Simulation summary

| Formula | Space group | System | Functional | Result | measured |
|---|---|---|---|---|---|
| AlNi3Si2 | P6/mmm | - | r2SCAN | energy of formation -0.5 eV/atom | - |
| Ni3WP4 | P-6m2 | - | r2SCAN+rVV10 | energy of formation -0.3 eV/atom | - |
| C12H10N2O5 | P-1 | - | r2SCAN+rVV10 shifted to the HSE06 gap | refractive index at long wavelengths 1.85; electronic permittivity 3.42; refractive index at 589 nm 1.95; birefringence at long wavelengths 0.511; birefringence at 589 nm 0.670; Abbe number 9.2 | - |
| Be2ZnH6 | Ibam | - | r2SCAN + spin-orbit coupling | r2SCAN gap with the coupling 5.17 eV | - |
| Ni2InSb | P-6m2 | - | HSE06 | lowest optical phonon at the zone centre (negative if imaginary) 129.6 cm⁻¹ | - |
| C2H6OSe | P-1 | - | r2SCAN+rVV10 | energy above hull 243 meV/atom; cohesive energy 3.70 eV/atom; density 2.20 g/cm³ | - |
| B7NP6 | R3m | - | MACE-MPA-0 (machine-learned potential) | shear modulus (Hill average) 83.16 GPa; Young's modulus (Hill average) 213.7 GPa; elastic constant C11 289.9 GPa; elastic constant C12 129.9 GPa; elastic constant C13 71.65 GPa; elastic constant C33 364.0 GPa | - |
| C22H17N | C2 | under 4 GPa pressure | PET-OMAD-S+D3(BJ) (machine-learned potential) | volume 8 Å³/atom | C22H17N (C2) at ambient pressure: volume 9.67 Å³/atom (133 K, diffraction) |
| BiMg2K2Sb | P4mm | - | r2SCAN+rVV10 | hole mass (in the ab plane) 0.38 m_e | - |
| MnCdK2Cl6 | Fm-3m | - | r2SCAN+U+rVV10 | electron density of states mass 0.35 m_e; effective density of conduction states at 300 K 5.1e+18 per cm³; distance to the next conduction band of its spin 1.15 eV; hole mass 0.69 m_e; hole density of states mass 1.5 m_e; effective density of valence states at 300 K 4.8e+19 per cm³ | - |
| AuBaSF | Cmme | v_S, at the chemical potential limit most favorable to the defect | r2SCAN with HSE06 band edges | formation energy with Fermi level at valence band top (charge +2) 2.19 eV; formation energy with Fermi level at valence band top (charge +1) 1.72 eV; formation energy with Fermi level at valence band top (charge 0) 1.71 eV; formation energy with Fermi level at valence band top (charge -1) 3.64 eV; formation energy with Fermi level at valence band top (charge -2) 5.31 eV | - |
| Cu14AuAs | Amm2 | - | r2SCAN | nearest neighbours (Cu–Cu) 2.49 Å; nearest neighbours (Cu–As) 2.57 Å; nearest neighbours (Cu–Au) 2.57 Å | - |
| Cs3RbK2Bi2 | P3m1 | - | HSEsol | calculated smallest direct gap 0.450 eV | - |
| BiRuS | P21/c | at 300 K | r2SCAN | lattice thermal conductivity within one 100 nm grain (a) 5.2 W/(m K); lattice thermal conductivity within one 100 nm grain (b) 5.4 W/(m K); lattice thermal conductivity within one 100 nm grain (c) 5.2 W/(m K) | - |
| Cr2MnMgSe6 | R3 | - | r2SCAN | elastic constant (C11) 124 GPa; elastic constant (C12) 46.2 GPa; elastic constant (C13) 52.7 GPa; elastic constant (C33) 109 GPa; elastic constant (C44) 44.9 GPa; elastic constant (C14) -5.9 GPa | - |
| antiferroelectric potassium cyanide | - | electrons as charge carriers | HSE06 + spin-orbit coupling | highest power factor over relaxation time (300 K) 9.8 ×10¹⁰ W/(m K² s); highest power factor over relaxation time (600 K) 29 ×10¹⁰ W/(m K² s); highest power factor over relaxation time (900 K) 47 ×10¹⁰ W/(m K² s) | - |